First-principles data

C14H15BrClN3O3 (P-1, #2) was studied in r²SCAN+rVV10, where its nearest neighbours (C–Br) equals 1.90 Å.

Within HSE, a configurationally random alloy of Ba0.65Ca0.35MoO4 (I41/a, #88) is found to have a theoretical band gap with spin-orbit coupling of 5.30 eV and a theoretical gap bowing of 0.19 eV.

AgMnS2 (P-1, #2) was studied in r²SCAN, where its energy above hull equals 2 meV/atom, its cohesive energy equals 3.62 eV/atom and its density equals 5.04 g/cm³.

Within r²SCAN, Li3Ce2NpSe6 (C2/m) is found to have an energy above hull of 1 meV/atom, a cohesive energy of 4.55 eV/atom, a density of 5.55 g/cm³ and a formation energy with spin-orbit coupling of -1.852 eV/atom.

Within r²SCAN + spin-orbit coupling, mobile holes (h⁺) in PtP2S6 (C2, #5) (remark: The undoped crystal's own electrons and holes change the coefficient by 10 μV/K or more up to 10¹⁸ per cm³ at 900 K, and the second set's often at heavier doping and lower temperature too. Those values hang on the gap, and on giving electrons and holes the same relaxation time. r2SCAN usually makes a gap too narrow. HSE06 gives these bands a gap of 1.85 eV) is found to have a Seebeck coefficient at 600 K (doping 1e+18 per cm³) of 709 μV/K, a Seebeck coefficient at 600 K (doping 1e+19 per cm³) of 511 μV/K, a Seebeck coefficient at 600 K (doping 1e+20 per cm³) of 319 μV/K and a Seebeck coefficient at 600 K (doping 1e+21 per cm³) of 156 μV/K.

C19H14BrNO5 (P21, #4) was studied in r²SCAN+rVV10, where its energy above hull equals 335 meV/atom, its cohesive energy equals 5.15 eV/atom and its density equals 1.70 g/cm³.

Measurements on DyVO4 (I41/amd) find a band gap of 3.65 eV (powder, diffuse reflectance). Within HSE, scheelite DyVO4 (remark: 4f levels left out) is found to have a theoretical band gap of 4.36 eV.

LiCa2FeN2 (P42/mnm) was studied in HSE, where its theoretical band gap equals 1.75 eV.

Rb4Ce3CrS8 (R-3m, #166) was studied in r²SCAN+rVV10, where its magnetisation equals 0.16 T and its spin polarisation at Fermi level equals 100 %.

Within r²SCAN+rVV10, Bi2MgTe4 (R-3m) is found to have a hole mass (in the ab plane) of 0.43 m_e and a hole mass (along c) of 0.61 m_e.

Within r²SCAN, VCr14Mn (Cmmm, #65) is found to have a nearest neighbours (Cr–Cr) of 2.56 Å, a nearest neighbours (Cr–Mn) of 2.57 Å and a nearest neighbours (V–Cr) of 2.57 Å.

InGaB4As6 (Cm) (-3% uniaxial strain along [001]) was studied in HSE, where its theoretical smallest direct gap equals 0.952 eV, its energy relative to the unstrained cell equals 10.69 meV/atom and its uniaxial stress, positive in tension equals -6.642 GPa.